LDA gives C38H40Cl6N6O2S2 (P-1) (remark: doubtful: the cell isn't fully relaxed) a volume of 9.8 Å³/atom. As measured, C38H40Cl6N6O2S2 (P-1) has a volume of 11.05 Å³/atom (173 K, diffraction).
r2SCAN+rVV10 gives Hg2Zn4S5Se (R3m, no. 160) a volume of 21.8 Å³/atom.
r2SCAN gives Ce2Pt2In (P4/mbm) a volume of 23.6 Å³/atom.
r2SCAN gives Sr2Al2O5 (Pca21) a volume of 13.8 Å³/atom.
r2SCAN+D3(BJ) gives ZrGeSeTe3 (Cmc21) a volume of 29.0 Å³/atom.
optB88-vdW gives TaV2N3 (R32, no. 155) a volume of 9.5 Å³/atom.
r2SCAN predicts that BaZnAsF (P4/nmm) has a volume of 21.4 Å³/atom.
r2SCAN predicts that SrAg3In3 (Pmmn, no. 59) has a volume of 23.8 Å³/atom.
r2SCAN gives KAsIF3 (P-1, no. 2) a volume of 23.2 Å³/atom.
r2SCAN+rVV10 gives NaPbYBr6 (P-31c, no. 163) a volume of 32.7 Å³/atom.
r2SCAN+SOC predicts that RhAl (P2/m) has a volume of 13.8 Å³/atom.
MACE-MPA-0 (machine-learned potential) gives La3CuGe3 (Imm2, no. 44) a volume of 25.1 Å³/atom.